Calculated properties

SevenNet-0+D3(BJ) (machine-learned potential) predicts that orthorhombic Al4GeSiO10 (Amm2, orthorhombic) has a V/N of 9.7 Å^3/atom. r²SCAN gives monoclinic MnBi4S7 (C2/m, monoclinic) a V/N of 24.8 Å^3/atom. Experiment gives it a volume of 24.44 Å³/atom (293 K, diffraction).